Calculated properties

TbPd₂P₂ (I4/mmm); r²SCAN (remark: 4f moments left out); net moment 0.0 μB per atom [experiment: saturation moment per atom = 1.8 μB (single crystal, in a saturating field, 2 K, extraction magnetometry)]
BaPdH₃ (Pm3̄m); r²SCAN; net moment 0.0 μB per atom
NaPbIF₂ (P2₁/m); HSE06+D3; net moment 0.0 μB per atom
Cs2UO4 (I4/mmm); GGA-PBE; net moment 0.0 μB per atom
LaSbS (I4/mmm); GGA-PBEsol; net moment 0.0 μB per atom
MgCdAs (F4̄3m); GGA-PBEsol; net moment 0.0 μB per atom
Mg2Au (Pnma); r²SCAN; net moment 0.0 μB per atom
SrPb₂I₆ (P321); r²SCAN+rVV10; net moment 0.0 μB per atom